Simulation summary

* Zn2Cd3SSe4 (No. 44), +1.5% biaxial strain in (001), no Poisson relaxation: Stillinger-Weber (force field) strain energy per atom 4.783 meV atom⁻¹, mean biaxial stress (tension positive) 1.989 GPa
* Hf6PdSe2 (P-62m): r2SCAN ε_2^inter(3 eV) 15, ε_2^inter(5 eV) 9.7
* DyCrO4 (No. 98): HSE06 (remark: 4f levels left out) calculated direct gap E_g^dir 2.32 eV
* MoNi3/InAlP2(001) contact: r2SCAN with HSE06 band edges (remark: this method failed its lab check) n-type barrier height 1.10 eV, p-type barrier height 1.13 eV
* HfAg (No. 11), keeping the HfPd lattice: r2SCAN+SOC D(E) averaged from about 0.2 eV below to about 0.2 eV above E_F 0.878 states/eV per atom, ⟨v_F⟩ 2.908 10⁵ m/s
* amorphous arsenic-selenium-sulfur (36 at.% As, 31 at.% Se and 33 at.% S): r2SCAN+rVV10 (remark: a learned potential made the glass) gravimetric density 3.725 g cm⁻³, elastic modulus (E) 14.559 GPa, mean coordination number ⟨r⟩ 2.363, average bond distance 2.342 Å, formation energy per atom -0.040 eV/atom
* Sb2S3 (No. 12), Mn incorporated on the Sb sublattice, Wyckoff site 4i, x = 0.25, y = 0, z = 0.68: r2SCAN+rVV10 with HSE06 band edges trap level E_t − E_v (3-/2-) 1.62 eV, trap depth E_c − E_t (3-/2-) 0.14 eV
* La2Ni2Al3 (C2/m): r2SCAN mean Bader charge on lanthanum atoms 1.17 e, mean Bader charge on nickel atoms -2.22 e, mean Bader charge on aluminum atoms 0.70 e
* 3R beta-CuCNS (R3m), +2% uniaxial strain along [11-20]: PBEsol0 calculated E_g^dir 4.313 eV [experimental value: CuCNS (rhombohedral beta-CuCNS, R3m): smallest direct gap = 3.84 eV (film, UV-vis absorption)]
* NbOI3 (No. 5), at a temperature of 300 K: r2SCAN+rVV10 cutoff frequency for 50% of the phonon heat transport 73 1/cm, cutoff frequency for 90% of the phonon heat transport 693 1/cm
* TiPt3/ZnSe(001) contact: r2SCAN specific interfacial energy 1.25 J/m^2
* Li2O (P42/mnm): LDA harmonic average of the effective mass of holes over crystal directions 1.562 m0, G_VRH 32.16 GPa, Young's modulus E in the Hill approximation 84.25 GPa, C11 82.11 GPa, C12 77.13 GPa [experimental value: Li2O (Fm-3m): Young's modulus = 140 GPa (ceramic)]
* MnFeBr4 (No. 166): r2SCAN+rVV10 (remark: doubtful: the run may have ended in a false, metastable or unconverged electronic or spin state) D(E) averaged from about 0.4 eV below to about 0.4 eV above E_F 0.374 states/eV per atom, spin polarization around the Fermi energy -99.99 %
* B3PAsSb (No. 156), -0.75% equibiaxial strain in (0001): r2SCAN0 calculated E_g 1.79 eV
* Hf4CP2N (P-3m1): r2SCAN carbon electric field gradient (V_zz) 0.34 ×10²¹ V/m², asymmetry parameter of the electric field gradient at C 0.00, phosphorus electric field gradient (V_zz) 0.19 ×10²¹ V/m², asymmetry parameter of the electric field gradient at P 0.00, nitrogen electric field gradient (V_zz) -0.33 ×10²¹ V/m², asymmetry parameter of the electric field gradient at N 0.00
* spinel ZnFe2O4 (No. 227): HSE06 calculated direct gap E_g^dir 2.86 eV [experimental value: smallest direct gap = 2.33 eV (spinel, ceramic, optical, partially inverted spinel, diffuse reflectance)]